{"compound": "K₂Zr(C₂O₄)₃·2H₂O", "space_group": "C2/c, #15", "method": "r2SCAN meta-GGA", "band gap Eg neglecting spin-orbit coupling (r2SCAN) [eV]": 3.15}
{"compound": "ZnC2O4N4H6", "space_group": "Pc", "method": "r2SCAN meta-GGA", "band gap Eg neglecting spin-orbit coupling (r2SCAN) [eV]": 5.60}
{"compound": "AtLaO₂Sr", "space_group": "P2₁/m, #11", "method": "r2SCAN meta-GGA", "band gap Eg neglecting spin-orbit coupling (r2SCAN) [eV]": 3.72}
{"compound": "C2H3CuN4", "space_group": "P21/c", "method": "r2SCAN meta-GGA", "band gap Eg neglecting spin-orbit coupling (r2SCAN) [eV]": 2.58}
{"compound": "Ca₂O₆SbY", "space_group": "Pc, #7", "method": "r2SCAN meta-GGA", "band gap Eg neglecting spin-orbit coupling (r2SCAN) [eV]": 4.73}
{"compound": "Na2Ti3O7", "space_group": "P21/m", "method": "r2SCAN meta-GGA", "band gap Eg neglecting spin-orbit coupling (r2SCAN) [eV]": 3.57, "measured": "optical gap 3.7 eV (pristine, undoped, UV-vis diffuse reflectance)"}
{"compound": "O₃SrTe", "space_group": "P2₁/c, #14", "method": "r2SCAN meta-GGA", "band gap Eg neglecting spin-orbit coupling (r2SCAN) [eV]": 4.13}
{"compound": "wolframite-type NaO₈ScW₂", "method": "r2SCAN meta-GGA", "band gap Eg neglecting spin-orbit coupling (r2SCAN) [eV]": 3.68}
{"compound": "Br₆Cu₂Zr", "space_group": "R-3, #148", "method": "r2SCAN meta-GGA", "band gap Eg neglecting spin-orbit coupling (r2SCAN) [eV]": 1.47}
{"compound": "C₄H₁₈B₁₂", "space_group": "C2/c, #15", "method": "r2SCAN meta-GGA", "band gap Eg neglecting spin-orbit coupling (r2SCAN) [eV]": 4.31}
{"compound": "Co₂LaO₆Y", "space_group": "Pmc2₁, #26", "method": "r2SCAN meta-GGA", "band gap Eg neglecting spin-orbit coupling (r2SCAN) [eV]": 0.88}
{"compound": "ordered Cs₀.₇₅K₀.₂₅I", "space_group": "Cmmm, #65", "method": "r2SCAN meta-GGA", "band gap Eg neglecting spin-orbit coupling (r2SCAN) [eV]": 4.50}
{"compound": "post-perovskite Al₂O₃", "method": "r2SCAN meta-GGA", "band gap Eg neglecting spin-orbit coupling (r2SCAN) [eV]": 5.58, "measured": "Al2O3 (corundum (alpha), R-3c): optical gap 8.8 eV (300 K, optical spectroscopy)"}
{"compound": "C₄H₁₂F₁₀N₂Th₂", "space_group": "P2₁/c, #14", "method": "r2SCAN meta-GGA", "band gap Eg neglecting spin-orbit coupling (r2SCAN) [eV]": 7.28}
{"compound": "C₁₅H₁₅O₂RuS", "space_group": "P-1, #2", "method": "r2SCAN meta-GGA", "band gap Eg neglecting spin-orbit coupling (r2SCAN) [eV]": 2.43}
{"compound": "Br₆CaSn₂", "space_group": "C2/m, #12", "method": "r2SCAN meta-GGA", "band gap Eg neglecting spin-orbit coupling (r2SCAN) [eV]": 2.77}
{"compound": "N₉Sb", "space_group": "P-1, #2", "method": "r2SCAN meta-GGA", "band gap Eg neglecting spin-orbit coupling (r2SCAN) [eV]": 2.64}
{"compound": "CsSb₂TlZn₂", "space_group": "P-3m1, #164", "method": "r2SCAN meta-GGA", "band gap Eg neglecting spin-orbit coupling (r2SCAN) [eV]": 0.56}
{"compound": "B₃CsF₁₂Pb", "space_group": "Cm, #8", "method": "r2SCAN meta-GGA", "band gap Eg neglecting spin-orbit coupling (r2SCAN) [eV]": 7.57}
{"compound": "KNa3Au2P2", "space_group": "Pm", "method": "r2SCAN meta-GGA", "band gap Eg neglecting spin-orbit coupling (r2SCAN) [eV]": 0.68}
{"compound": "Br₆Cs₂KLa", "space_group": "P2₁/c, #14", "method": "r2SCAN meta-GGA", "band gap Eg neglecting spin-orbit coupling (r2SCAN) [eV]": 4.68}
{"compound": "C7H9ClN4O2", "space_group": "P-1", "method": "r2SCAN meta-GGA", "band gap Eg neglecting spin-orbit coupling (r2SCAN) [eV]": 2.30}
{"compound": "GeIr₂Se₅", "space_group": "P2/m, #10", "method": "r2SCAN meta-GGA", "band gap Eg neglecting spin-orbit coupling (r2SCAN) [eV]": 0.79}
{"compound": "BaN₆Zr₄", "space_group": "Cmcm, #63", "method": "r2SCAN meta-GGA", "band gap Eg neglecting spin-orbit coupling (r2SCAN) [eV]": 0.78}
{"compound": "Cu₂SSe₂Si", "space_group": "Cmc2₁, #36", "method": "r2SCAN meta-GGA", "band gap Eg neglecting spin-orbit coupling (r2SCAN) [eV]": 1.11}
{"compound": "Cs₃S₃Sc", "space_group": "C2/m, #12", "method": "r2SCAN meta-GGA", "band gap Eg neglecting spin-orbit coupling (r2SCAN) [eV]": 2.88}
{"compound": "PtSnTe", "space_group": "Pca2₁, #29", "method": "r2SCAN meta-GGA", "band gap Eg neglecting spin-orbit coupling (r2SCAN) [eV]": 0.06}
{"compound": "C17H20N2", "space_group": "P21", "method": "r2SCAN meta-GGA", "band gap Eg neglecting spin-orbit coupling (r2SCAN) [eV]": 2.78}
{"compound": "GaKLa₂O₅", "space_group": "I4/mcm, #140", "method": "r2SCAN meta-GGA", "band gap Eg neglecting spin-orbit coupling (r2SCAN) [eV]": 4.07}
{"compound": "BeMgS₂", "space_group": "I-42d, #122", "method": "r2SCAN meta-GGA", "band gap Eg neglecting spin-orbit coupling (r2SCAN) [eV]": 3.66}
{"compound": "LiNO₃·3H₂O", "space_group": "Cmcm, #63", "method": "r2SCAN meta-GGA", "band gap Eg neglecting spin-orbit coupling (r2SCAN) [eV]": 3.95}
{"compound": "Br₄CsNa₂Rb", "space_group": "P2/m, #10", "method": "r2SCAN meta-GGA", "band gap Eg neglecting spin-orbit coupling (r2SCAN) [eV]": 4.72}